Simulation summary

| formula | symmetry | theory | result | measured |
|---|---|---|---|---|
| orthorhombic NiPt | Pmmm | DFT-r2SCAN | distance to the convex hull 101 meV per atom; cohesive energy (E_coh) 5.20 eV per atom; electronic density of states at the Fermi level N(EF) 1.20 per eV per atom; γ_band 5.66 mJ/(mol K²); D_calc 16 g/cc; energy of formation including the spin-orbit interaction -0.025 eV per atom | NiPt (P4/mmm): formation enthalpy -19 kJ/mol (298 K, calorimetry); Pt0.5Ni0.5 (alloy, disordered fcc, Fm-3m): Sommerfeld coefficient 12.81 mJ/(mol K²) (polycrystal, disordered, low-temperature specific heat) |
| hexagonal PdAu6In | P-6m2 | DFT-r2SCAN | distance to the convex hull 40 meV per atom; cohesive energy (E_coh) 3.50 eV per atom; electronic density of states at the Fermi level N(EF) 0.31 per eV per atom; γ_band 5.84 mJ/(mol K²); D_calc 16.6 g/cc; energy of formation including the spin-orbit interaction -0.118 eV per atom | - |
| orthorhombic Ca8Mg2Al | Imm2 | DFT-r2SCAN | distance to the convex hull 50 meV per atom; cohesive energy (E_coh) 2.20 eV per atom; electronic density of states at the Fermi level N(EF) 0.86 per eV per atom; γ_band 22.2 mJ/(mol K²); D_calc 1.68 g/cc | - |
| orthorhombic ThPd | Pnma | DFT-r2SCAN | distance to the convex hull 0.0 meV per atom; cohesive energy (E_coh) 5.79 eV per atom; electronic density of states at the Fermi level N(EF) 0.83 per eV per atom; γ_band 3.92 mJ/(mol K²); D_calc 11.51 g/cc; energy of formation including the spin-orbit interaction -0.785 eV per atom | - |
| Pt4BiP | C2/m | DFT-r2SCAN | distance to the convex hull 75 meV per atom; cohesive energy (E_coh) 5.01 eV per atom; electronic density of states at the Fermi level N(EF) 0.36 per eV per atom; γ_band 5.10 mJ/(mol K²); D_calc 16 g/cc; energy of formation including the spin-orbit interaction -0.197 eV per atom | - |
| Ni10SnP3 | P-3m1 | DFT-r2SCAN | distance to the convex hull 0.0 meV per atom; cohesive energy (E_coh) 4.71 eV per atom; electronic density of states at the Fermi level N(EF) 0.32 per eV per atom; γ_band 10.6 mJ/(mol K²); D_calc 8.33 g/cc; energy of formation including the spin-orbit interaction -0.423 eV per atom | - |
| monoclinic Ag5In2 | C2/c | DFT-r2SCAN | distance to the convex hull 36 meV per atom; cohesive energy (E_coh) 2.75 eV per atom; electronic density of states at the Fermi level N(EF) 0.31 per eV per atom; γ_band 5.11 mJ/(mol K²); D_calc 9.69 g/cc | - |
| Ca4As2N | I4/mmm | DFT-r2SCAN | distance to the convex hull 59 meV per atom; cohesive energy (E_coh) 3.93 eV per atom; electronic density of states at the Fermi level N(EF) 0.43 per eV per atom; γ_band 7.14 mJ/(mol K²); D_calc 3.30 g/cc | - |
| hexagonal Hf6In2Al | P-62m | DFT-r2SCAN | distance to the convex hull 50 meV per atom; cohesive energy (E_coh) 5.39 eV per atom; electronic density of states at the Fermi level N(EF) 0.57 per eV per atom; γ_band 12.15 mJ/(mol K²); D_calc 11.4 g/cc; energy of formation including the spin-orbit interaction -0.222 eV per atom | - |
| tetragonal YbCo2Si2 | I4/mmm | DFT-r2SCAN | distance to the convex hull 0.0 meV per atom; cohesive energy (E_coh) 4.84 eV per atom; electronic density of states at the Fermi level N(EF) 0.81 per eV per atom; γ_band 9.50 mJ/(mol K²); D_calc 8.08 g/cc; energy of formation including the spin-orbit interaction -0.691 eV per atom | - |
| tetragonal SrAu4 | I4/mmm | DFT-r2SCAN | distance to the convex hull 61 meV per atom; cohesive energy (E_coh) 3.58 eV per atom; electronic density of states at the Fermi level N(EF) 0.26 per eV per atom; γ_band 3.10 mJ/(mol K²); D_calc 13.25 g/cc; energy of formation including the spin-orbit interaction -0.470 eV per atom | - |
| cubic FeRhPtZn | F-43m | DFT-r2SCAN | distance to the convex hull 17 meV per atom; cohesive energy (E_coh) 4.75 eV per atom; electronic density of states at the Fermi level N(EF) 0.83 per eV per atom; γ_band 7.80 mJ/(mol K²); D_calc 12.71 g/cc; energy of formation including the spin-orbit interaction -0.421 eV per atom | - |